Computed values

According to DFT-PBEsol, rock-salt KCl [Fm-3m] has a calculated E$_g$ of 5.13 eV. Experiment gives it a band gap of 8.7 eV.

According to r2SCAN+rVV10, CoPt$_4$SnSe$_{12}$ [C2/m] (spin-restricted) has a formation energy of -0.42 eV atom⁻¹.

At the r2SCAN+U level, NiMn$_2$OsO$_6$ [P1] shows a density ρ of 7.11 g/cm³.

At the DFT-r2SCAN level, Nb$_3$MoC$_4$ [R-3m] shows an atomic volume of 11.0 A^3/atom.

At the DFT-r2SCAN level, FeV$_2$Se$_4$ [Pm] shows a density ρ of 5.57 g/cm³, a cohesive energy (E$_{coh}$) of 4.22 eV atom⁻¹ and a D(E$_F$) of 0.19 per eV per atom.

At the DFT-PBEsol level, K$_2$PdC$_2$ [P-3m1] ([0001] axis strained uniaxially by +1%) shows a lowest optical phonon frequency at Γ (imaginary shown as negative) of 53.10 cm-1 and a lattice thermal conductivity perpendicular to the c axis at room temperature of 1.995 W m-1 K-1.

At the DFT-r2SCAN level, AgAuCl$_4$ [C2/c] shows a density ρ of 4.68 g/cm³, an energy above the lowest-energy combination of other phases of 11 meV atom⁻¹ and a cohesive energy (E$_{coh}$) of 2.44 eV atom⁻¹.

At the DFT-r2SCAN level, a neutral O vacancy in SnSi2O6 [C2] (O-rich) shows a ΔE$_f$ of 3.80 eV.

According to DFT-PBE, Na$_8$SO$_3$ [Pm-3m] has a calculated E$_g$ of 1.74 eV.

According to r2SCAN+rVV10, BaAuBi [P-6m2] has an atomic volume of 32.6 A^3/atom. Experiment gives BaAuBi (P63/mmc) a volume of 31.84 Å³/atom (diffraction).

According to HSE06@PBE, NaCl-type CaTe (under an applied pressure of 1 GPa) has a calculated E$_g$ of 2.24 eV. In experiments on CaTe (Fm-3m) at ambient pressure, the optical gap is 4.1 eV.

At the DFT-r2SCAN level, LaMn$_2$Ni$_3$ [Amm2] shows a magnetization M of 1.37 μB per atom.